First-principles data

r2SCAN run on Ge2Si (P-3m1), -0.75% biaxial strain in the (0001) plane finished: cell parameter a = 3.923 angstrom, lattice constant c = 9.702 angstrom, theoretical density = 4.451 g cm⁻³, average distance from each atom to its closest neighbor = 2.403 angstrom, d_min(Ge–first shell) = 2.403 angstrom, largest Ge–ligand distance in the first coordination shell = 2.445 angstrom
r2SCAN run on ordered Ti5Ta0.5Nb0.5 (C2/m), +3.6% biaxial strain in the (001) plane finished: cell parameter a = 8.462 angstrom, cell length b = 8.483 angstrom, lattice constant c = 6.273 angstrom, theoretical density = 5.896 g cm⁻³, average distance from each atom to its closest neighbor = 2.873 angstrom, d_min(Ta–first shell) = 2.889 angstrom
PBEsol run on CrMn2Ni (P4/mmm), V substituting for Cr, 1 in 8 (remark: doubtful) finished: cell parameter a = 2.893 angstrom, lattice constant c = 5.452 angstrom, average distance from the dopant site to its 14 nearest neighbors = 2.622 angstrom, atomic volume change ΔΩ/Ω0 = 0.547 %
r2SCAN run on Pd7Pb (Fm-3m), at 8 GPa finished: cell parameter a = 7.861 angstrom, theoretical density = 13.02 g cm⁻³, average distance from each atom to its closest neighbor = 2.779 angstrom, d_min(Pb–first shell) = 2.779 angstrom, largest Pb–ligand distance in the first coordination shell = 2.779 angstrom, (V − V0)/V0 = -4.232 %
r2SCAN run on alpha-lithium nitridovanadate finished: cell parameter a = 6.708 angstrom, lattice constant c = 4.841 angstrom; vs lab value: a = 6.758, c = 4.882 Å (diffraction)
PBEsol run on MnAl2Ga (P63/mmc), spins up-down-up-down finished: cell parameter a = 4.121 angstrom, lattice constant c = 7.907 angstrom, theoretical density = 5.103 g cm⁻³, average distance from each atom to its closest neighbor = 2.479 angstrom
HSE06 run on Ba2TlTaO6 (Fm-3m) finished: cell parameter a = 8.410 angstrom, theoretical density = 8.441 g cm⁻³, average distance from each atom to its closest neighbor = 2.204 angstrom; vs lab value: a = 8.42 Å (ordered perovskite)
r2SCAN run on PdPtGe (P63mc), -1.2% biaxial strain in the (0001) plane finished: cell parameter a = 4.042 angstrom, lattice constant c = 6.766 angstrom, theoretical density = 12.98 g cm⁻³, average distance from each atom to its closest neighbor = 2.492 angstrom, d_min(Pt–first shell) = 2.475 angstrom, largest Pt–ligand distance in the first coordination shell = 2.943 angstrom
r²SCAN+D4 run on C15 HfZn2 (Fd-3m) finished: cell parameter a = 7.268 angstrom; vs lab value: a = 7.32 Å (diffraction)
PBEsol run on Ru3CoNiAl5 (P4mm), at 8 GPa finished: cell parameter a = 2.911 angstrom, lattice constant c = 14.30 angstrom, theoretical density = 7.616 g cm⁻³, average distance from each atom to its closest neighbor = 2.494 angstrom
r2SCAN run on SnSi3CGe3 (P3m1) finished: cell parameter a = 3.812 angstrom, lattice constant c = 12.65 angstrom, theoretical density = 4.516 g cm⁻³, average distance from each atom to its closest neighbor = 2.242 angstrom
BEEF-vdW run on HgSO4 (mercuric sulfate) (Pmn21) finished: cell parameter a = 6.661 angstrom, cell length b = 4.988 angstrom, lattice constant c = 5.038 angstrom; vs lab value: a = 6.581, b = 4.785, c = 4.821 Å (diffraction, on the paper's own axes)